GGA-PBEsol predicts that ordered Na0.5Li0.5Cl (space group P4/mmm, No. 123) has a static εr of 60.2.
r²SCAN gives cubic magnesium phosphide a magnetic moment of 0.00 μB per atom.
r²SCAN predicts that Sc3BCF (space group P-3m1, No. 164) has a heat of formation of -1.47 eV/atom.
r²SCAN gives Cd3F2Br4 (space group I4/mmm, No. 139) a static εr of 13.5.
r²SCAN gives Sc2TiAlC4 (space group Immm) a heat of formation of -0.52 eV/atom.
r²SCAN gives RuO2 (space group Pnma) (no spin) a V/N of 11.5 Å3/atom. In the lab, RuO2 (P42/mnm) shows a volume of 10.46 Å³/atom (diffraction).
HSE gives indium antimonate (space group Cmmm, No. 65) a theoretical VBM–CBM gap of 2.49 eV.
PET-OMAD-S (machine-learned potential) predicts that TiSiC2 (space group P-4m2, No. 115) has a wavenumber of the lowest-lying optical phonon at the Brillouin zone centre (negative if imaginary) of 250.8 cm-1.
GGA-PBEsol gives 4H-silicon carbide (space group P6_3mc, No. 186) (at 9 GPa) a volume change of -3.708 %.
LDA predicts that Al2PSb (space group R3m) (on the lattice of Al2PAs) has a theoretical VBM–CBM gap of 0.00 eV.
LDA predicts that a two-dimensional crystal of vanadium ditelluride has a work function Φ of 4.88 eV.
phonons alone in PBEsol, at 300 K gives LiPtAuIn4 (space group P4/mmm) an electron MFP at 300 K of 14.8 nm.